formula	cell volume (experimental) [Å³]
KAl3(SO4)2(OH)6 (alunite, R-3m, hexagonal axes, Z = 3)	731.2
RbFe2As2 (tetragonal ThCr2Si2 type, I4/mmm, 10 atoms per cell, single crystal, 300 K, four-circle X-ray diffraction)	216.8
Pd (Fm-3m, 4 atoms per cell, diffraction)	58.85
CeB6 (Pm-3m, 7 atoms per cell, 100 K, diffraction)	70.79
PaC (NaCl type, Fm-3m, 8 atoms per cell)	130.1
CaV3O7 (Pnma, Z = 4, 297 K, diffraction)	572.6
YPo (Fm-3m, 8 atoms per cell, diffraction)	244.3
Yb2Sn2O7 (pyrochlore, Fd-3m, Z = 8)	1094
KNiF3 (cubic perovskite, Pm-3m, 5 atoms per cell)	64.72
MoH2C2NO3 (Pbca, Z = 8, 293 K, diffraction)	785
NiBi (NiAs type, P63/mmc, Z = 2)	77.35
LiFePO4 (Pnma, 28 atoms per cell, 293 K, diffraction)	290.8
SnSe2 (P-3m1, Z = 1, diffraction)	77.23
HoSnPd (Pnma, Z = 4, diffraction)	256.4
NaBrO3 (P213, Z = 4, 295 K)	301.7
CoSb (P63/mmc, Z = 2, diffraction)	67.15
LiPtF6 (R-3, hexagonal axes, 24 atoms per cell)	297.7
BaBi2O6 (P-31m, 9 atoms per cell, powder, diffraction)	155.8
NaCrSe2 (CsCl2I type, R-3m, hexagonal axes, 12 atoms per cell)	241.6
Fe4O5 (Cmcm, Z = 4, diffraction)	357.9
DySi2Rh3 (P6/mmm, Z = 1, diffraction)	92.29
LiNbO3 (R3c, hexagonal axes, Z = 6, stoichiometric)	317.9
LiSrCrF6 (LiCaAlF6 type, P-31c, Z = 2)	239.3
BaPt5 (P6/mmm, 6 atoms per cell, quoted from Pearson's handbooks)	114.1